Calculated properties

Within r2SCAN, Al5PSb4 (space group I-4) (+1.2% biaxial strain in the (001) plane) is found to have a lowest zone-center optical phonon frequency (negative if imaginary) of 89.28 cm-1, an orientation-averaged phonon thermal conductivity at 300 K of 32.84 W/mK, a κ_L perpendicular to c at 300 K of 33.33 W/mK, a lattice thermal conductivity κ_L along c at 300 K of 31.85 W/mK and a mean κ_lat of the monoisotopic crystal at T = 300 K of 33.61 W/mK. trigonal Pb5Bi2Se2S6 (space group #164) was studied in r2SCAN+rVV10, where its ΔE_hull equals 4 meV atom⁻¹, its cohesive energy (E_coh) equals 3.56 eV per atom, its mass density equals 7.45 g/cm³ and its DFT+SOC formation energy equals -0.481 eV per atom. Within r2SCAN, rocksaline MgMoN2(10-11) (top layer Mo, then N) is found to have a workfunction of 4.10 eV. Within r2SCAN, triclinic copper(II) tantalate (CuTa2O6) (space group #2) (for T = 600 K) is found to have a lattice thermal conductivity κ_L of 4.8 W/mK, a lattice thermal conductivity without isotope scattering of 4.8 W/mK, a lattice thermal conductivity at a grain size of 100 nm of 3.7 W/mK, a lattice thermal diffusivity of 1.6 mm²/s, an isochoric heat capacity Cv of 3.06 MJ/(m³ K) and an anharmonic linewidth/frequency (heat-capacity-weighted, %) of 3.7. Within r2SCAN, In2TaAsO8 (space group Cmmm) is found to have an enthalpy of formation of -1.98 eV per atom. cubic CaNi4In (space group #216) was studied in r2SCAN, where its small-sphere absorption in water over the 400–700 nm range equals 26 μm²/μm³ and its small-sphere absorption in water over the 700–1350 nm range equals 3.6 μm²/μm³. monoclinic Sc4Mo2Al3C3 (space group #15) was studied in r2SCAN, where its free-carrier plasma frequency equals 2.87 eV, its √⟨v_F²⟩ equals 3.43 ×10⁵ m/s, its figure of merit ρ_0λ equals 22.3 ×10⁻¹⁶ Ω m², its smallest principal plasma frequency equals 1.44 eV, its highest plasma frequency ω_p in any direction equals 3.41 eV and its ρ × λ (best axis) equals 15.9 ×10⁻¹⁶ Ω m². Within r2SCAN+rVV10, monoclinic Ca(SH)Cl (space group #12) is found to have a H–S nearest-neighbor distance of 1.34 Å and a Ca–Cl nearest-neighbor distance of 2.74 Å. Measurements on MoP2 (orthorhombic Cmc21) find a band gap of 0 eV (metallic, no gap). MoP2 (space group P63/mmc) was studied in r2SCAN+rVV10, where its calculated energy gap equals 0.11 eV. Within r2SCAN, rhombohedral BaSrLaRuO6 (space group #146) (-1.5% uniaxial deformation along [11-20]) (remark: not the ground state) is found to have a total magnetic moment per atom of 0.30 Bohr magnetons per atom. BiGaCr2S6 (space group P21/m) (at 300 K) was studied in r2SCAN, where its 50% thermal conductivity accumulation frequency equals 72 cm-1 and its 90% thermal conductivity accumulation frequency equals 157 cm-1. monoclinic BaLaCuS3 (space group #11) was studied in PET-MAD-S 1.6 (machine-learned potential), where its cell volume per atom equals 26.4 Å3/atom. Within r2SCAN, Y3CoIn3Ge2 (space group P-62m) is found to have a shear modulus of elasticity of 57.8 GPa, a modulus of elasticity in tension of 140 GPa, a Poisson's ratio σ of 0.21, a mass density of 6.99 g/cm³, a bulk modulus of 81.4 GPa and an elastic anisotropy index Aᵁ of 0.17. tetragonal Ta3Au2 (space group #139) was studied in r2SCAN, where its density of states at the Fermi energy including spin-orbit interaction equals 0.65 per eV per atom. monoclinic La2Ru2B2C (space group #12) was studied in r2SCAN, where its small-sphere absorption in water over the 400–700 nm range equals 13 μm²/μm³ and its small-sphere absorption in water over the 700–1350 nm range equals 5.7 μm²/μm³. monoclinic Cs3Sr2CeO6 (space group #12) was studied in r2SCAN, where its total magnetic moment per atom equals 0.08 Bohr magnetons per atom. Within SevenNet-0 (machine-learned potential), NiAl2 (space group Fm-3m) is found to have an enthalpy of formation of -0.52 eV per atom. Within r2SCAN, tetragonal Ni9AlSn2 (space group #123) is found to have a DOS at E_F of 0.50 per eV per atom. Within r2SCAN with HSE06 band edges, an Al dopant on a Zn site (Al_Zn) in rhombohedral KZn2(BO3)Cl2 (space group #155) (remark: further charges may be stable) is found to have an emission linewidth at 300 K for hole capture by the 0 charge state of 0.82 eV. LaInO (space group P4/nmm) was studied in Boltzmann equation in r2SCAN+rVV10, where its mean relative phonon linewidth at 300 K (dispersion-corrected r2SCAN) equals 11.1 %. orthorhombic Ti2Pd (space group #63) was studied in r2SCAN, where its Pd-site V_zz equals -0.65 ×10²¹ V/m², its Pd-site field-gradient asymmetry parameter equals 0.69, its absolute value of eQV_zz/h at the palladium nucleus equals 10.4 MHz and its highest ν_NQR(Pd) equals 2.89 MHz. Within r2SCAN, CdBeO2 (space group Pna21) (at 300 K) is found to have an a-axis lattice thermal conductivity of 6.3 W/mK, a lattice thermal conductivity along [010] of 8.9 W/mK and a phonon thermal conductivity parallel to c of 8.4 W/mK. tetragonal CaBiO2I (space group #107) was studied in HSE06, where its mass density equals 6.274 g/cm³, its avg. NN distance r_NN equals 2.498 Å, its unit-cell edge length a equals 3.988 Å, its c equals 13.58 Å and its mean Ca-site bond distance (CN = 4) equals 2.310 Å. Within r2SCAN+rVV10, amorphous Zr0.5Bi0.4Ti0.1O1.8 (remark: a learned potential made the glass) is found to have a Cahill minimum lattice thermal conductivity at 300 K of 0.78 W/mK, a high-temperature limit of the Cahill-Pohl minimum thermal conductivity of 0.85 W/mK, a longitudinal elastic wave speed of 4.31 km/s and a shear wave velocity of 2.28 km/s. Within r2SCAN, monoclinic YCuW2O8 (space group #13) is found to have a DOS effective mass m_d* of the conduction band of 4.3 mₑ, a conduction-band effective DOS at 300 K of 2.2e+20 cm⁻³, an energy separation to the next conduction band of 0.00 eV, a hole effective mass m_h* of 3.1 mₑ, a valence-band density-of-states effective mass of 3.1 mₑ and a 300 K effective density of valence-band states N_V of 1.4e+20 cm⁻³. VRuRhGa (space group P4mm) was studied in r2SCAN, where its V–Ru nearest-neighbor distance equals 2.56 Å and its Rh–Ga nearest-neighbor distance equals 2.59 Å. monoclinic Pb7Bi4Se13 (space group #12) was studied in HSE06, where its enthalpy of formation equals -0.52 eV per atom. monoclinic CaMoB3 (space group #11) was studied in r2SCAN, where its Im ε_inter at ħω = 3 eV equals 9.9 and its Im ε_inter at ħω = 5 eV equals 7.9. Within r2SCAN, orthorhombic RbRhNp2S4 (space group #63) is found to have a Rh spin moment magnitude (with SOC) of 0.30 μ_B, a Np spin moment magnitude (with SOC) of 3.24 μ_B and a total spin moment M_spin with spin–orbit coupling (SOC) of 6.59 μB per formula unit. trigonal IrVI6 (space group #162) was studied in r2SCAN+U+rVV10, where its mean net atomic charge of Ir from Bader analysis equals 0.14 e, its mean net atomic charge of V from Bader analysis equals 1.41 e and its mean net atomic charge of I from Bader analysis equals -0.26 e. Within r2SCAN, rhombohedral Ta3W5 (space group #166) is found to have a mass density of 18.31 g/cm³, a formation energy ΔE_cp relative to the most competing phases of 18 meV atom⁻¹, a cohesive energy (E_coh) of 8.06 eV per atom and a N(E_F) of 0.47 per eV per atom. Tl2MnCrBr6 (space group I4/m) was studied in r2SCAN+U+rVV10 shifted to the HSE06 gap, where its index of refraction at 589 nm for light polarized perpendicular to the c-axis equals 2.13 and its refractive index along the c axis at 589 nm equals 2.09.